Computed values

Within DFT-PBEsol, Cd2HgS3 [I4/mmm] is found to have a density of states within about 0.2 eV of the Fermi level of 0.278 states/eV per atom.
Sr2As [I4/mmm] was studied in DFT-HSE06, where its calculated gap between filled and empty levels equals 0.148 eV.
Within r2SCAN+rVV10, In2GeS [No. 122] is found to have a gap slope with pressure of 91.9 meV/GPa, a calculated gap slope with log volume of -5.00 eV, a calculated least direct gap slope with log volume of -5.00 eV and a hydrostatic bulk modulus of 54.4 GPa.
Within DFT-r2SCAN, ZrGe2O6 [No. 162] (calculated at 600 K) is found to have a lattice thermal conductivity (a) of 8.4 W/(m K), a lattice thermal conductivity (b) of 8.4 W/(m K) and a lattice thermal conductivity (c) of 7.5 W/(m K).
rock salt YN (uniaxially strained by -1% along [001]) was studied in DFT (LDA), where its volume equals 14 Å³/atom. Measurements on unstrained YN (Fm-3m) find a volume of 14.65 Å³/atom (diffraction).
La4Ni5Cu2 [No. 10] was studied in DFT-r2SCAN, where its colour CIELAB (L*) equals 78, its colour CIELAB (a*) equals 0.00, its colour CIELAB (b*) equals 0.00 and its colour CIELAB (C*) equals 1.
Within r2SCAN with HSE06 band edges, Sn on Bi's site in Bi6HfO8(PO4)2 [C2] (site 4c at 0.01 0 0.35) is found to have a transition level above valence band (+1/0) of 1.93 eV, a transition level below conduction band (+1/0) of 2.18 eV, a transition level above valence band (0/-1) of 1.99 eV and a transition level below conduction band (0/-1) of 2.13 eV.
Ba4Ga2Bi3P3 [No. 40] (wavelength: 555, thickness: 200) was studied in r2SCAN, for the best-conducting or the mean polarisation (remark: above a zero of ε1 at 1.47 eV that is too damped to count), where its energy of the lowest plasmon for the best-conducting or the mean polarisation equals 11.47 eV.
Ba2PtNi3 [No. 166] was studied in DFT-HSE06, where its energy of formation equals -0.2 eV/atom.
Within r2SCAN+rVV10, Sn-119 Moessbauer spectrometry of In4SnBi4 [No. 87] is found to have an isomer shift against CaSnO3 or SnO2 (Sn) of 2.99 mm/s, a quadrupole splitting (Sn) of 0.56 mm/s, a field gradient Vzz (Sn) of -6.74 ×10²¹ V/m² and a field gradient's asymmetry (Sn) of 0.00.
VRhSb [F-43m] (at 2.5 GPa) was studied in TASK, where its net moment equals 0.4 μB/atom.
Te vacancy (V_Te) diffusion in Hf2Te3 [No. 148] (path: the easiest that leads in all three directions) was studied in r2SCAN+rVV10 on a learned potential's paths, where its migration barrier in all three directions equals 2.41 eV.